Calculations on the (110) Ti2CoZn surface in P4/mmm (8.5 Å slab) with PBEsol+DMFT yield an electronic specific heat coefficient of 16.600 mJ/(mol K²).
Calculations on Li4Gd3Pb4 in Immm with r²SCAN yield an energy above the convex hull of 0.0 meV per atom, a cohesive energy (E_coh) of 3.28 eV/atom, a N(E_F) of 0.22 per eV per atom, a band value of the electronic specific heat coefficient of 5.8 mJ/(mol K²), a density of 8.49 g/cm³ and a formation enthalpy with spin-orbit coupling of -0.619 eV/atom.
With r²SCAN, we obtain for BiPd2Se3 in P-3m1 an energy above the convex hull of 59 meV per atom, a cohesive energy (E_coh) of 3.36 eV/atom, a N(E_F) of 0.46 per eV per atom, a band value of the electronic specific heat coefficient of 6.42 mJ/(mol K²), a density of 8.16 g/cm³ and a formation enthalpy with spin-orbit coupling of -0.335 eV/atom.
Calculations on cubic Ti3Sb with r²SCAN yield a C_V at 50 K of 20.0 J/(mol K), a C_V at 100 K of 58.0 J/(mol K), a C_V at 200 K of 86.0 J/(mol K), a C_V at 298 K of 93.2 J/(mol K), a C_V at 600 K of 98.0 J/(mol K) and a C_V at 1000 K of 99.2 J/(mol K).
Calculations on Ac3Pt4Si2 in C2/m with r²SCAN yield an energy above the convex hull of 18 meV per atom, a cohesive energy (E_coh) of 5.93 eV/atom, a N(E_F) of 0.55 per eV per atom, a band value of the electronic specific heat coefficient of 11.61 mJ/(mol K²), a density of 11.62 g/cm³ and a formation enthalpy with spin-orbit coupling of -1.173 eV/atom.
With GGA-PBEsol, we obtain for BaSb in P-6m2 a lowest optical phonon frequency at Γ (imaginary shown as negative) of 79.84 cm^-1, a directionally averaged linear coefficient of thermal expansion (CTE) at 300 K of 13.52 ppm/°C, a linear thermal expansion coefficient perpendicular to the c axis at 300 K of 11.31 ppm/°C, a c-axis coefficient of thermal expansion (CTE) at 300 K of 17.93 ppm/°C, a thermodynamic Grüneisen parameter γ_th at 300 K of 1.168 and an isobaric heat capacity at 300 K of 49.84 J/(mol K).
Calculations on amorphous silicon lanthanum oxynitride (Si0.78La0.22O1.046N0.563) with r²SCAN+rVV10 (remark: a learned potential made the glass) yield a vibrational entropy at 300 K of 1.83 k_B per atom and a vibrational zero-point energy of 96.1 meV per atom.
Calculations on CoNi4 in Immm with PBEsol+DMFT yield an electronic specific heat coefficient of 110.50 mJ/(mol K²).
With r²SCAN+rVV10, we obtain for La5As4Te in Immm an energy above the convex hull of 10 meV per atom, a cohesive energy (E_coh) of 5.45 eV/atom, a N(E_F) of 0.23 per eV per atom, a band value of the electronic specific heat coefficient of 5.5 mJ/(mol K²), a density of 6.16 g/cm³ and a formation enthalpy with spin-orbit coupling of -1.866 eV/atom.
Calculations on NbNi2 in Fd-3m with PBEsol+DMFT yield an electronic specific heat coefficient of 17.091 mJ/(mol K²).
Calculations on Y3Rh4Zn in P4/mmm with r²SCAN yield an energy above the convex hull of 55 meV per atom, a cohesive energy (E_coh) of 5.19 eV/atom, a N(E_F) of 0.32 per eV per atom, a band value of the electronic specific heat coefficient of 6.08 mJ/(mol K²) and a density of 8.48 g/cm³.
Calculations on Ti5AgSn3 in P6_3/mcm with r²SCAN yield an energy above the convex hull of 19 meV per atom, a cohesive energy (E_coh) of 4.33 eV/atom, a N(E_F) of 0.62 per eV per atom, a band value of the electronic specific heat coefficient of 13.14 mJ/(mol K²), a density of 7.01 g/cm³ and a formation enthalpy with spin-orbit coupling of -0.326 eV/atom.
With PET-MAD, harmonic, on a structure that the potential relaxed and DFT didn't, we obtain for Cu2AuGe in Pmma an upper-to-lower edge frequency ratio of the lowest phonon band gap (machine-learning potential, 1 if no gap) of 1, a MLIP zero-point energy E_ZPE of 26.7 meV per atom and a vibrational entropy at 298 K from a machine-learning potential of 150.0 J/(mol K).
Calculations on Sb-substituted CuBi (4 of 12 Bi sites) with r²SCAN yield a ΔV/V on formation from the elements of -3.48 %, a heat of formation (ΔH_form) of 0.0611 eV/atom and a formation energy relative to competing phases of 0.0611 eV/atom.
With r²SCAN+U, we obtain for MgMnSi2O6 in C2/c a lattice vibrational entropy at 50 K of 7 J/(mol K), a lattice vibrational entropy at 100 K of 32 J/(mol K), a lattice vibrational entropy at 200 K of 96 J/(mol K), a lattice vibrational entropy at 298 K of 155 J/(mol K), a lattice vibrational entropy at 600 K of 291 J/(mol K) and a lattice vibrational entropy at 1000 K of 408 J/(mol K).
Calculations on Li2Lu2Y4N7 in R-3m with a learned potential, harmonic, on a structure that the potential relaxed and DFT didn't yield an upper-to-lower edge frequency ratio of the lowest phonon band gap (machine-learning potential, 1 if no gap) of 1, a MLIP zero-point energy E_ZPE of 59.1 meV per atom and a vibrational entropy at 298 K from a machine-learning potential of 302 J/(mol K).
Calculations on Ba5Sb4 in Cmce with r²SCAN+rVV10 yield a lattice vibrational entropy at 50 K of 96.3 J/(mol K), a lattice vibrational entropy at 100 K of 218.7 J/(mol K), a lattice vibrational entropy at 200 K of 363.6 J/(mol K), a lattice vibrational entropy at 298 K of 451.8 J/(mol K), a lattice vibrational entropy at 600 K of 607.5 J/(mol K) and a lattice vibrational entropy at 1000 K of 721.8 J/(mol K).
Calculations on SrAg2Se2 in P-3m1 with r²SCAN+rVV10 yield a lattice vibrational entropy at 50 K of 44.5 J/(mol K), a lattice vibrational entropy at 100 K of 103.5 J/(mol K), a lattice vibrational entropy at 200 K of 181.0 J/(mol K), a lattice vibrational entropy at 298 K of 229.0 J/(mol K), a lattice vibrational entropy at 600 K of 315.0 J/(mol K) and a lattice vibrational entropy at 1000 K of 378.5 J/(mol K).
Calculations on Rb4RhSCl12 in P4/mmm with r²SCAN+rVV10 yield an energy above the convex hull of 1 meV per atom, a cohesive energy (E_coh) of 2.96 eV/atom, a N(E_F) of 0.24 per eV per atom, a band value of the electronic specific heat coefficient of 10.4 mJ/(mol K²) and a density of 3.20 g/cm³.
Calculations on TaMo2C3 in P63/mmc with a learned potential, quasi-harmonic to first order, at constant pressure, without any electrons' part, on a structure that the potential relaxed and DFT didn't yield a molar heat capacity C_p at 300 K using a machine-learning force field of 107.4 J/(mol K).
Calculations on Ca2Ag2Sn3 in Cmcm with r²SCAN yield an energy above the convex hull of 30 meV per atom, a cohesive energy (E_coh) of 3.27 eV/atom, a N(E_F) of 0.35 per eV per atom, a band value of the electronic specific heat coefficient of 5.81 mJ/(mol K²), a density of 6.04 g/cm³ and a formation enthalpy with spin-orbit coupling of -0.456 eV/atom.
Calculations on Sr2CaAs2 in Ibam with r²SCAN+rVV10 yield a lattice vibrational entropy at 50 K of 29.5 J/(mol K), a lattice vibrational entropy at 100 K of 81.0 J/(mol K), a lattice vibrational entropy at 200 K of 154.0 J/(mol K), a lattice vibrational entropy at 298 K of 201.0 J/(mol K), a lattice vibrational entropy at 600 K of 286.5 J/(mol K) and a lattice vibrational entropy at 1000 K of 349.5 J/(mol K).
Calculations on tetragonal zircon bismuth vanadate (BiVO4) in I4_1/amd with PET-OMAD-S (machine-learned potential) yield a directionally averaged linear coefficient of thermal expansion (CTE) at 300 K of 8.392 ppm/°C, a linear thermal expansion coefficient perpendicular to the c axis at 300 K of 6.230 ppm/°C, a c-axis coefficient of thermal expansion (CTE) at 300 K of 12.71 ppm/°C, a thermodynamic Grüneisen parameter γ_th at 300 K of 1.256, an isobaric heat capacity at 300 K of 118.14 J/(mol K) and an entropy S at T = 298.15 K of 145.92 J/(mol K). In experiments on BiVO4 (monoclinic, C2/c), the linear thermal expansion coefficient is 4.664 10⁻⁶/K (ceramic, 298 to 508 K, dilatometry).
Calculations on Mn24Fe5 in Fmm2 with r²SCAN yield an energy above the convex hull of 120 meV per atom, a cohesive energy (E_coh) of 3.36 eV/atom, a N(E_F) of 0.82 per eV per atom, a band value of the electronic specific heat coefficient of 56.0 mJ/(mol K²) and a density of 6.69 g/cm³.
Calculations on ScIr2In in P4/mmm with r²SCAN yield an energy above the convex hull of 0.0 meV per atom, a cohesive energy (E_coh) of 5.90 eV/atom, a N(E_F) of 0.19 per eV per atom, a band value of the electronic specific heat coefficient of 1.84 mJ/(mol K²), a density of 13.69 g/cm³ and a formation enthalpy with spin-orbit coupling of -0.707 eV/atom.
Calculations on SrCa2Pt2 in P4/mbm with r²SCAN yield an energy above the convex hull of 74 meV per atom, a cohesive energy (E_coh) of 4.27 eV/atom, a N(E_F) of 0.18 per eV per atom, a band value of the electronic specific heat coefficient of 2.15 mJ/(mol K²), a density of 7.18 g/cm³ and a formation enthalpy with spin-orbit coupling of -0.755 eV/atom.
Calculations on YAu2Al3 in C2/m with r²SCAN yield an energy above the convex hull of 22 meV per atom, a cohesive energy (E_coh) of 4.32 eV/atom, a N(E_F) of 0.30 per eV per atom, a band value of the electronic specific heat coefficient of 4.26 mJ/(mol K²), a density of 8.26 g/cm³ and a formation enthalpy with spin-orbit coupling of -0.727 eV/atom.
With PBEsol+DMFT, we obtain for Co2Cu7 in P-31m an electronic specific heat coefficient of 68.463 mJ/(mol K²).
Calculations on Nb2CoIr in Pmn21 with PBEsol+DMFT yield an electronic specific heat coefficient of 5.900 mJ/(mol K²).
Calculations on BaPd2Zn2 in I4/mmm with r²SCAN yield an energy above the convex hull of 58 meV per atom, a cohesive energy (E_coh) of 3.16 eV/atom, a N(E_F) of 0.34 per eV per atom, a band value of the electronic specific heat coefficient of 3.95 mJ/(mol K²) and a density of 7.54 g/cm³.
With PBEsol+DMFT, we obtain for CaLaCoCu in Amm2 an electronic specific heat coefficient of 9.300 mJ/(mol K²).
With PBEsol+DMFT, we obtain for the (11-20) TaCrB4 surface in P6/mmm (6.1 Å slab) an electronic specific heat coefficient of 4.968 mJ/(mol K²).